Simulation summary

Formula & Symmetry & Case & Method & Remark & Result & experiment \\
\hline
W4Se5Te3 & P3m1, #156 & -1.2% isotropic strain within the (0001) plane & PBE+D3(BJ) & - & cell parameter a 3.320 Å; lattice parameter c 26.40 Å; ρ_calc 9.971 g cm⁻³; average nearest-neighbour interatomic distance 2.580 Å; d_min(Se–first shell) 2.534 Å; longest Se–X distance (X = first-shell neighbor) 2.545 Å & - \\
calcium oxide & - & - & DFT (PBEsol) & doubtful & cell parameter a 4.776 Å; average nearest-neighbour interatomic distance 2.388 Å & a = 4.807 Å (lime, rock-salt) \\
cesium hexafluorosilicate & Fm-3m, #225 & - & DFT (r2SCAN) & - & cell parameter a 8.866 Å; ρ_calc 3.888 g cm⁻³; average nearest-neighbour interatomic distance 2.031 Å & a = 8.89 Å (K2PtCl6 type (J1_1)) \\
face-centered cubic barium & - & - & DFT (r2SCAN) & - & cell parameter a 6.434 Å; ρ_calc 3.425 g cm⁻³; average nearest-neighbour interatomic distance 4.549 Å; average distance between Ba and its 12 nearest neighbours 4.549 Å & Ba (bcc, Im-3m): density 3.59 g/cm³ (293 K, X-ray diffraction) \\
2H-tin disulfide & - & +1.5% isotropic strain within the (0001) plane & PBE+D3(BJ) & - & cell parameter a 3.723 Å; average nearest-neighbour interatomic distance 2.598 Å; d_min(Sn–first shell) 2.598 Å; longest Sn–X distance (X = first-shell neighbor) 2.598 Å & unstrained SnS2 (CdI2-type layered, P-3m1): a = 3.67 Å (single crystal, HRTEM) \\
SnSi3CGe3 & Cm & - & DFT (PBEsol) & - & cell parameter a 12.56 Å; length of lattice vector b 3.841 Å; lattice parameter c 6.626 Å; ρ_calc 4.565 g cm⁻³; average nearest-neighbour interatomic distance 2.186 Å; angle between the a and c axes of the conventional cell 99.76 deg & - \\
aluminum antimonide & - & - & DFT (PBEsol) & - & cell parameter a 6.157 Å; ρ_calc 4.232 g cm⁻³; average nearest-neighbour interatomic distance 2.666 Å & a = 6.13 Å (zincblende, 293 K), density 4.3 g/cm³ \\
gallium aluminum nitride Ga2AlN3 & I-4m2, #119 & - & DFT (PBEsol) & - & cell parameter a 3.156 Å; lattice parameter c 13.35 Å; ρ_calc 5.208 g cm⁻³; average nearest-neighbour interatomic distance 1.921 Å; d_min(Al–first shell) 1.898 Å; longest Al–X distance (X = first-shell neighbor) 1.898 Å & - \\
barium strontium molybdenum oxide Ba3SrMo4O16 & P1, #1 & nitrogen replacing oxygen (site 16 of 16), 1 in every 32 substituted & DFT (r2SCAN) & - & cell parameter a 5.564 Å; length of lattice vector b 7.423 Å; lattice parameter c 10.84 Å; mean nearest-neighbor distance dNN of the dopant site 1.839 Å; volume change per atom 0.353 % & - \\
AlBNP & P3m1 & - & DFT (PBEsol) & - & cell parameter a 3.155 Å; lattice parameter c 5.306 Å; ρ_calc 3.005 g cm⁻³; average nearest-neighbour interatomic distance 1.766 Å; d_min(B–first shell) 1.593 Å; longest B–X distance (X = first-shell neighbor) 1.593 Å & - \\
hcp hafnium & - & +1% isotropic strain within the (0001) plane & DFT (PBEsol) & - & cell parameter a 3.191 Å; lattice parameter c 4.964 Å; ρ_calc 13.54 g cm⁻³; average nearest-neighbour interatomic distance 3.091 Å; d_min(Hf–first shell) 3.091 Å; longest Hf–X distance (X = first-shell neighbor) 3.191 Å & unstrained Hf (hex, P63/mmc): density 13.1 g/cm³; unstrained Hf (α, hcp, P63/mmc): a = 3.206, c = 5.087 Å (298 K) \\
α-Ti & P63/mmc & - & DFT (PBEsol) & - & cell parameter a 2.901 Å; lattice parameter c 4.590 Å; ρ_calc 4.752 g cm⁻³; average nearest-neighbour interatomic distance 2.841 Å; minimum Ti–neighbor distance d_min 2.841 Å & a = 2.95, c = 4.684 Å (α, hP2, 298 K), density 4.5 g/cm³ (wire) \\
tin triphosphide & R-3m, #166 & - & DFT (PBEsol) & - & cell parameter a 7.389 Å; lattice parameter c 10.23 Å; ρ_calc 4.357 g cm⁻³; average nearest-neighbour interatomic distance 2.341 Å & a = 7.367 Å (XRD), density 4.1 g/cm³ (273 K) \\
europium rhenium boride EuRe4B4 & P4_2/n, #86 & - & PBE+U & - & cell parameter a 7.487 Å; lattice parameter c 4.239 Å & - \\
Ca2PI & R-3m, #166 & -2.4% isotropic strain within the (11-20) plane & DFT (PBEsol) & - & cell parameter a 4.187 Å; lattice parameter c 21.46 Å; ρ_calc 3.573 g cm⁻³; average nearest-neighbour interatomic distance 2.892 Å; d_min(Ca–first shell) 2.778 Å; longest Ca–X distance (X = first-shell neighbor) 2.821 Å & unstrained Ca2PI (R-3m): a = 4.31, c = 22.19 Å (diffraction) \\
Ni2Pt4Ge2Si & Amm2, #38 & -2% isotropic strain within the (001) plane & DFT (PBEsol) & - & cell parameter a 3.440 Å; length of lattice vector b 10.87 Å; lattice parameter c 6.596 Å; ρ_calc 14.42 g cm⁻³; average nearest-neighbour interatomic distance 2.394 Å; d_min(Si–first shell) 2.394 Å & - \\